First-principles data

Formula & Space group & System & Functional & Remark & Result & observed \\
\hline
orthorhombic Mg$_{4}$Te$_{3}$S & Pmn2$_{1}$, orthorhombic & point defect F$_\text{Te}$, 2a (0, 0.16, 0.61) & r2SCAN+rVV10 with HSE06 band edges & - & zero-phonon line energy E$_{ZPL}$ for capture of a hole by the defect with charge 0 2.41 eV; Franck-Condon shift d$_{FC}$ for capture of a hole by a center of charge 0 1.00 eV; emission peak energy for radiative hole capture in charge state 0 1.41 eV; emission FWHM at 300 K for hole capture in charge state 0 0.55 eV & - \\
cubic NbW$_{2}$Mo & Fm$\bar{3}$m, cubic & - & DFT (r2SCAN) & - & small-sphere absorption in water over the 400–700 nm range 11 μm²/μm³; small-sphere absorption in water over the 700–1350 nm range 3.9 μm²/μm³ & - \\
hexagonal Cr$_{4}$ZnGeC$_{2}$ & P$\bar{6}$m2, hexagonal & - & DFT (r2SCAN) & - & modulus of rigidity (G) 78.3 GPa; E 193 GPa; Poisson ratio (ν) 0.23; crystallographic density D$_{x}$ 6.40 g/cm^3; modulus of hydrostatic compression 119 GPa; A$_{U}$ 0.08 & - \\
cubic Na$_{2}$Sr$_{6}$Rh & Fm$\bar{3}$m, cubic & - & DFT (r2SCAN) & - & magnetic moment per atom 0.04 Bohr magnetons per atom & - \\
monoclinic K$_{2}$AgCu$_{2}$Cl$_{6}$ & C2/m, monoclinic & - & r2SCAN+U+rVV10 & - & L* 34; CIE 1976 a* coordinate -4; CIE 1976 b* coordinate 9; C*$_{ab}$ 10 & - \\
monoclinic Mg$_{7}$Si$_{8}$O$_{22}$(O$_{2}$) & C2/m, monoclinic & p-type transport & r2SCAN+SOC & The holes are so heavy that they may hop rather than move in bands, which the calculation assumes & maximum power factor divided by relaxation time at 300 K 0.11 ×10¹⁰ W/(m K² s); maximum power factor divided by relaxation time at 600 K 0.054 ×10¹⁰ W/(m K² s); maximum power factor divided by relaxation time at 900 K 0.037 ×10¹⁰ W/(m K² s) & - \\
YScPdCu & Amm2 & - & DFT (r2SCAN) & - & PDOS(E$_{F}$) of yttrium 4d orbitals per eV per atom of Y 0.84; PDOS(E$_{F}$) of scandium 3d orbitals per eV per atom of Sc 0.79; PDOS(E$_{F}$) of palladium 4d orbitals per eV per atom of Pd 0.085; PDOS(E$_{F}$) of copper 3d orbitals per eV per atom of Cu 0.065 & - \\
tetragonal Y$_{2}$Pt$_{3}$CuAl$_{4}$ & P$\bar{4}$m2, tetragonal & - & DFT (r2SCAN) & - & yttrium 4d occupation number per atom 1.9; Y 4d-band center vs. E$_{F}$ (occupied states) -2.51 eV; platinum 5d occupation number per atom 9.1; Pt 5d-band center vs. E$_{F}$ (occupied states) -3.97 eV; copper 3d occupation number per atom 9.7; Cu 3d-band center vs. E$_{F}$ (occupied states) -3.36 eV & - \\
tetragonal FeGaAl & I4mm, tetragonal & at p = 8 GPa & r2SCAN+rVV10 & - & mean atomic volume 11.9 Å³/atom & - \\
hexagonal TaWCo$_{6}$ & P$\bar{6}$m2, hexagonal & - & DFT (r2SCAN) & - & max. atomic-sphere spin moment m$_{s}$ 1.18 μB & - \\
beta-germanium disulfide & P2$_{1}$/c, monoclinic & point defect Ge$_\text{i}$, in the growth environment that most promotes this defect & r2SCAN+rVV10 with HSE06 band edges & further charges may be stable & defect formation energy ΔH$_{D}$,q (q = +2, E$_{F}$ = E$_{V}$) -1.63 eV; defect formation energy ΔH$_{D}$,q (q = +1, E$_{F}$ = E$_{V}$) 0.29 eV; defect formation energy ΔH$_{D}$,q (q = 0, E$_{F}$ = E$_{V}$) 1.31 eV; defect formation energy ΔH$_{D}$,q (q = -1, E$_{F}$ = E$_{V}$) 4.35 eV; defect formation energy ΔH$_{D}$,q (q = -2, E$_{F}$ = E$_{V}$) 7.33 eV & - \\
kyanite (Al$_{2}$SiO$_{5}$) & - & - & DFT (r2SCAN) & - & average on-site force constant of Al 338 N/m; average on-site force constant of Si 737 N/m; average on-site force constant of O 341 N/m & - \\
orthorhombic YPd$_{6}$Cu$_{6}$ & Immm, orthorhombic & - & DFT (r2SCAN) & - & electronic density of states at the Fermi level N(E$_{F}$) 0.32 per eV per atom & - \\
orthorhombic Mg$_{3}$La$_{4}$ & Cmmm, orthorhombic & point defect Al$_\text{Mg}$, 1 out of 12 & DFT (r2SCAN) & - & substitutional energy -0.65 eV & - \\
triclinic CsNaSiS$_{3}$ & P$\bar{1}$, triclinic & - & r2SCAN+rVV10 & - & ΔE(VB1–VB2) 0.02 eV & - \\
rhombohedral RbKSc$_{2}$Br$_{8}$ & R$\bar{3}$, rhombohedral & - & r2SCAN+rVV10 & - & heat of formation -1.88 eV per atom & - \\
orthorhombic CaB$_{2}$C$_{6}$ & Fmm2, orthorhombic & - & hybrid DFT (HSE06) & - & calculated E$_{g}$ 1.04 eV & - \\
Ga5Al2PAs6 & I-4m2 & Sb substituting for As (site 2 of 3), 1 in 12 & B1WC & - & calculated maximum bandgap in the neighbourhood of the Fermi energy 1.478 eV; calculated occupied-unoccupied gap 1.478 eV & - \\
Ce2Pd4CuGa3 & P-4m2 & - & mBEEF & doubtful: it includes the strain energy of another functional's geometry & heat of formation -0.81 eV per atom & - \\
hexagonal BaPdSb(10$\bar{1}$1) slab & P$\bar{6}$m2, hexagonal & top layer Pd, then Ba & r2SCAN+rVV10 & - & workfunction 3.47 eV & - \\
tetragonal CuMg$_{30}$MnO$_{32}$ & P4/mmm, tetragonal & - & hybrid DFT (HSE06) & - & max abs(m) in Mn atomic spheres 4.15 μB; max abs(m) in Cu atomic spheres 0.70 μB & - \\
monoclinic C$_{10}$H$_{8}$N$_{2}$O$_{2}$ & C2/c, monoclinic & - & r2SCAN+rVV10 shifted to the HSE06 gap & - & direct absorption onset at α = 1 μm⁻¹ 3.70 eV; calculated absorption edge offset above E$_{g}$ 0.01 eV; direct absorption onset at α = 10 μm⁻¹ 3.77 eV; α$_{direct}$ at λ = 589 nm 0.00 per μm; ideal PCE at 0.5 μm absorber thickness (direct transitions only) 0.5 % & - \\
SiO$_{2}$-La$_{2}$O$_{3}$ glass (molar ratio 94.2:5.8) & - & - & r2SCAN+rVV10 & a learned potential made the glass & mass density ρ$_{m}$ 2.75 g/cm^3 & - \\
NiRhTe6 & R-3 & - & DFT (r2SCAN) & - & shortest Ni–Te bond length 2.60 angstrom; shortest Rh–Te bond length 2.65 angstrom & - \\
tetragonal La$_{3}$In$_{4}$Ge & I4/mcm, tetragonal & - & DFT (r2SCAN) & - & free-carrier plasma frequency 2.2 eV; rms Fermi velocity 0.27 ×10⁶ m/s; logarithmic moment ω$_{ln}$ of the Eliashberg function 8.8 meV; Allen–Dynes root-mean-square phonon frequency ω$_{2}$ 11 meV; λ⟨ω²⟩ 83 meV²; median phonon energy weighted by α²F(ω)/ω 9.1 meV & - \\
2H-LiNbS$_{2}$ & P6$_{3}$/mmc, hexagonal & - & DFT (r2SCAN) & - & calculated smallest direct band-gap energy E$_{g}$,dir 1.67 eV & - \\
orthorhombic dicalcium ferrite & Pbam, orthorhombic & - & r2SCAN+U & - & shortest Fe–O bond length 1.88 angstrom; shortest Ca–O bond length 2.34 angstrom & - \\
hexagonal Zr$_{4}$SnSiC$_{2}$ & P$\bar{6}$m2, hexagonal & - & DFT (r2SCAN) & - & mean atomic volume 17.1 Å³/atom & - \\
Ga$_9$Mn$_3$Y & C2/m & - & hybrid DFT (HSE06) & - & magnetic moment per atom 0.71 Bohr magnetons per atom & - \\
monoclinic NbS$_{2}$Cl$_{2}$ & C2/m, monoclinic & - & rev-vdW-DF2 & - & mean atomic volume 21.6 Å³/atom & volume = 21.90 Å³/atom (diffraction) \\
orthorhombic K$_{2}$Li(SCN)$_{3}$ & Pna2$_{1}$, orthorhombic & - & DFT (r2SCAN) & - & K/μ 2.02; longitudinal sound velocity v$_{L}$ 4.03 km/s; v$_{t}$ 2.20 km/s; average acoustic velocity 2.46 km/s; Debye characteristic temperature 268 K; minimum phonon thermal conductivity 0.63 W/mK & - \\
tetragonal CaAg$_{12}$ & I4/mmm, tetragonal & - & DFT (r2SCAN) & - & heat of formation -0.05 eV per atom & - \\